| crystal | symmetry | system | method | remark | result | observed |
|---|---|---|---|---|---|---|
| PrPaC2 | R-3m | (10-17) surface | r²SCAN | - | work function 2.29 eV | - |
| GaNbO4 (gallium orthoniobate) | F-43m, No. 216 | - | r²SCAN | - | cell parameter a 8.431 Å; mass density 2.512 g/cm3; mean NN distance 1.820 Å; min. Nb–1NN distance 1.834 Å; distance from niobium to the furthest atom in its first coordination sphere 1.834 Å | - |
| monolayer LaOCl stacked on monolayer BiITe | - | - | HSE06 with r2SCAN's spin-orbit shift | - | calculated band gap E_g of LaOCl 5.90 eV | - |
| Li3AlF6 | Pna21 | - | r²SCAN | - | electron band mass 0.70 m_e | - |
| La2CdGeO6 | R-3, No. 148 | - | HSE | - | calculated E_g 4.74 eV | - |
| Li2ScNpTe4 | P2/m, No. 10 | - | r2SCAN+rVV10 | - | cohesive energy (E_coh) 4.12 eV/atom; mass density 6.01 g/cm3; formation energy per atom including spin-orbit coupling -1.287 eV/atom | - |
| Zr5MnRu4 | P4/mmm, No. 123 | - | r²SCAN | - | mean imaginary dielectric constant ε₂ due to interband transitions at wavelengths of 800 to 2500 nm 38 | - |
| C12H9NO3S2 | P-1, No. 2 | - | r2SCAN+rVV10 | - | V_zz(N) -7.57 ×10²¹ V/m²; (V_xx − V_yy)/V_zz at the N site 0.36; absolute value of eQV_zz/h at the nitrogen nucleus 3.74 MHz; highest N NQR frequency 3.14 MHz | - |
| BaSeS3 | P21/m, No. 11 | - | HSE | - | calculated E_g 2.00 eV | - |
| Au5Sn4Sb | R-3m, No. 166 | - | r²SCAN | - | real dielectric function ε_1(633 nm) -29; imaginary part of the relative permittivity at 633 nm 20 | - |
| Na2MoS4 | P21/m, No. 11 | - | r2SCAN+rVV10 shifted to the HSE06 gap | - | refractive index at 589 nm at 29° to the c axis 2.92; principal refractive index at 589 nm (11° from a) 2.92; n_b(589 nm) 3.01 | - |
| C4H12AlLi | P21/c, No. 14 | - | r2SCAN+rVV10 | - | 3p orbital population per Al atom (occupied states) 1.4; 2p orbital population per C atom (occupied states) 3.8; occupied C 2p band center relative to the valence band maximum -2.84 eV; 1s orbital population per H atom (occupied states) 0.8; occupied H 1s band center relative to the valence band maximum -5.82 eV | - |
| CaZn2Ga4 | C2/m | - | r²SCAN | - | absolute value of eQV_zz/h at the zinc nucleus 18.0 MHz; highest Zn NQR frequency 5.22 MHz; V_zz(Ga) 7.63 ×10²¹ V/m²; (V_xx − V_yy)/V_zz at the Ga site 0.14; absolute value of eQV_zz/h at the gallium nucleus 31.5 MHz; highest Ga NQR frequency 15.8 MHz | - |
| Zr2IrAl8 | P4/mmm, No. 123 | - | r²SCAN | - | incompressibility 120 GPa | - |
| ZrSi2-type hafnium digermanide | - | - | r²SCAN | - | V/N 17.8 Å^3/atom | volume 18.03 Å³/atom (diffraction) |
| Co4PdPt4 | I4/mmm | - | r²SCAN | - | absolute value of eQV_zz/h at the palladium nucleus 57.6 MHz; highest Pd NQR frequency 17.3 MHz | - |
| C6H2N3Cl3 | P21, No. 4 | - | r2SCAN+rVV10 | - | effective mass of holes at 6° to the bc-plane normal 3.2 m_e; hole mass 6° off the c-axis 7.2 m_e; hole mass along the b-axis 8.8 m_e | - |
| YbAuAl | Pnma, No. 62 | - | r²SCAN | metallic, and in good metals electrons carry most of the heat | B/G 2.49; longitudinal sound velocity 3.52 km/s; sound velocity v_T (shear mode) 1.80 km/s; average speed of sound 2.02 km/s; Θ_D 219 K; theoretical minimum κ_L 0.53 W m-1 K-1 | - |
| Ca5Pt4 | C2/m, No. 12 | ε_biax = +1.5% in the (001) plane | r²SCAN | - | strain energy 2.550 meV/atom; mean in-plane normal stress in the tension-positive convention 1.184 GPa | - |
| Sc2MnNi3 | P63/mmc, No. 194 | - | r²SCAN | - | shear modulus μ 64 GPa; Young's modulus of elasticity 166 GPa | - |
| wurtzite indium monophosphide | - | - | r2SCAN+rVV10 | - | V_zz(In) 0.30 ×10²¹ V/m²; (V_xx − V_yy)/V_zz at the In site 0.00; absolute value of eQV_zz/h at the indium nucleus 5.65 MHz; highest In NQR frequency 0.942 MHz; V_zz(P) 0.30 ×10²¹ V/m²; (V_xx − V_yy)/V_zz at the P site 0.00 | - |
| SrSi7P10 | P1, No. 1 | self-localized electron | r²SCAN | no self-trapped carrier was found | self-trapping energy 0.00 eV | - |
| RbAlAsH | P3m1, No. 156 | - | PET-OMat-S (machine-learned potential) | - | c44 18.63 GPa; isotropic Poisson ratio (VRH) 0.240; longitudinal sound velocity v_l (polycrystalline) 4.211 km/s; polycrystalline shear wave velocity 2.463 km/s; Debye temperature Θ_D from the average sound velocity 283.0 K | - |
| Fr3PdF7 | P4/mbm, No. 127 | - | r²SCAN | - | energy above the ground-state hull 0.0 meV/atom; mass density 6.38 g/cm3; formation energy per atom including spin-orbit coupling -2.407 eV/atom | - |
| La6BO6N3 | Cmcm | electrons | r2SCAN with spin–orbit coupling | - | S at carrier concentration 1e+18 cm⁻³ and T = 900 K -590 μV K⁻¹; S at carrier concentration 1e+19 cm⁻³ and T = 900 K -393 μV K⁻¹; S at carrier concentration 1e+20 cm⁻³ and T = 900 K -198 μV K⁻¹ | - |
| Hf2ZrO | Cc, No. 9 | - | r²SCAN | - | mass density 11.10 g/cm3; decomposition energy (negative if stable) 2 meV/atom; cohesive energy (E_coh) 6.83 eV/atom; DOS at the Fermi level 0.27 per eV per atom | - |
| SrYSi3 | Cmcm, No. 63 | - | r²SCAN | - | formation energy -0.51 eV/atom | - |
| a-In0.5Zn0.2Ge0.15Si0.15O1.55 | - | - | r2SCAN+rVV10 | a learned potential made the glass | ρ 5.581 g/cm3; Young's modulus of elasticity 88.4 GPa; average cation coordination 4.90; average bond length d_avg 2.013 Å; energy of formation from the elements -1.95 eV/atom | - |
| ordered BeSn0.5Ge0.5P2 | I-4, No. 82 | - | HSE06 with spin–orbit coupling | - | intrinsic charge-carrier density (n_i, 900 K) 3.6e+15 cm⁻³ | - |
| MgBeS2 | Cm, No. 8 | - | r²SCAN | - | C44 35.4 GPa; C55 40.9 GPa; C66 25.4 GPa; C15 2.4 GPa; C25 9.3 GPa; C35 -13.1 GPa | - |
| MgAl4 | Immm, No. 71 | - | r²SCAN | metallic, and in good metals electrons carry most of the heat | B/G 2.18; longitudinal sound velocity 6.82 km/s; sound velocity v_T (shear mode) 3.64 km/s; average speed of sound 4.07 km/s; Θ_D 470 K; theoretical minimum κ_L 1.2 W m-1 K-1 | - |
| Zr2Ta3Mo | R-3m | - | r²SCAN | - | V/N 19.7 Å^3/atom | - |